Simulation summary

When Cs2Cd2SnTe4 [C2/m] is calculated with DFT-HSE06, the calculated electronic band gap is 1.48 eV.

We ran r2SCAN with HSE06 band edges on Si(001) covered by RhSi, with P segregated at the interface (remark: this method failed its lab check) and found that its φBn is 0.55 eV and its φBp is 0.57 eV.

When CoSn-type PbRh is calculated with r2SCAN+D4, the E_form is -0.13 eV per atom. In experiments on it, the formation enthalpy is -33 kJ/mol, or -0.171 eV/atom (high-temperature direct synthesis calorimetry).

We ran PBEsol+DMFT at 600 K on cubic double perovskite Ba2CaO6Os and found that its minimum of the magnetic-ion character at the VBM and at the CBM (DMFT, 0 if gapless or if the gap is set by a wide band) is 0.00 %.